Calculated properties

Compound & Symmetry & Case & Theory & Remark & Result & experiment \\
\hline
CuZr$_2$ & C2/m & at 5 GPa & HSE & - & cell volume per atom 19 Å³/atom & CuZr2 (I4/mmm) at ambient pressure: volume 19.33 Å³/atom (diffraction) \\
ScLaInSn & F$\bar{4}$3m & - & GGA-PBEsol & - & electronic DOS in a window of about ±0.2 eV centered on the Fermi energy 1.020 states/eV per atom; mean Fermi speed 3.206 10⁵ m/s; direction-averaged Drude plasma frequency 4.083 eV; directionally averaged resistivity–mean free path product 14.98 10⁻¹⁶ Ω m² & - \\
Cd$_2$Zn$_2$TeSe$_3$ & C2 & - & r2SCAN+rVV10 & - & upper limit of the phonon spectrum 233 cm^-1; frequency of the uppermost LO branch as q → 0 233 cm^-1; first moment of the normalized phonon density of states 133 cm^-1; Debye temperature Θ$_D$ based on the mean phonon frequency ⟨ω⟩ 254 K; widest phononic band gap 0 cm^-1; energy of zero-point lattice vibrations 24.6 meV atom⁻¹ & - \\
MgHg2S3 & Cmc21 & - & r2SCAN + spin-orbit coupling & The undoped crystal's own electrons and holes change the coefficient by 10 μV/K or more up to 10¹⁸ per cm³ at 900 K, and the second set's often at heavier doping and lower temperature too. Those values hang on the gap, and on giving electrons and holes the same relaxation time. r2SCAN usually makes a gap too narrow. HSE06 gives these bands a gap of 1.74 eV & electrical conductivity per relaxation time σ/τ of the undoped material at 600 K 7.1e-05 ×10¹⁸ per Ω m s; electrical conductivity per relaxation time σ/τ of the undoped material at 900 K 0.0057 ×10¹⁸ per Ω m s & - \\
Al$_2$IrO$_6$ & P4$_2$/mnm & - & HSE & - & calculated lowest direct bandgap 1.12 eV & - \\
Ca$_4$La & R$\bar{3}$m & - & r²SCAN & - & elastic stiffness C11 41.1 GPa; elastic stiffness C12 13.6 GPa; elastic stiffness C13 3.5 GPa; elastic stiffness C33 50.0 GPa; elastic stiffness C44 9.3 GPa; elastic stiffness C14 -7.1 GPa & - \\
ilmenite-type LiAsO$_3$ & - & - & r²SCAN & - & ε$_{inf}$ 3.34; ionic dielectric constant ε$_{ion}$ 6.81; index of refraction (n) 1.83; birefringence 0.203; below-gap reflectance 0.086; clamped-ion polarisability 4.96 Å³ per formula unit & - \\
KPt$_4$B$_4$ & I4/m & - & r²SCAN & - & average QTAIM atomic volume of K 17.0 Å³; average QTAIM atomic volume of Pt 19.4 Å³; average QTAIM atomic volume of B 7.4 Å³ & - \\
Zr$_3$Ir$_2$PdZnAl$_2$ & Amm2 & - & r²SCAN & - & Zn 3d PDOS per atom integrated over occupied states 9.9; Zn 3d-band center vs. E$_F$ (occupied states) -7.23 eV; Al 3p PDOS per atom integrated over occupied states 2.3; Al 3p-band center vs. E$_F$ (occupied states) -3.06 eV & - \\
GdPt2Si2 & P4/nmm & - & r²SCAN & - & imaginary part of the dielectric constant due to interband transitions at 0.5 eV 50; imaginary part of the dielectric constant due to interband transitions at 0.75 eV 26; imaginary part of the dielectric constant due to interband transitions at 1 eV 22; imaginary part of the dielectric constant due to interband transitions at 1.25 eV 22; imaginary part of the dielectric constant due to interband transitions at 1.5 eV 16; imaginary part of the dielectric constant due to interband transitions at 2 eV 12 & - \\
TiCu$_3$Al$_2$ & P6$_3$/mmc & - & r²SCAN & - & elastic stiffness C11 248 GPa; elastic stiffness C12 116 GPa; elastic stiffness C13 74.6 GPa; elastic stiffness C33 231 GPa; elastic stiffness C44 60.6 GPa & - \\
Ag$_2$FeInO$_4$ & P$\bar{3}$m1 & - & r2SCAN+U & - & m$_e$* in the ab plane 0.49 mₑ; effective electron mass in the c direction 0.33 mₑ & - \\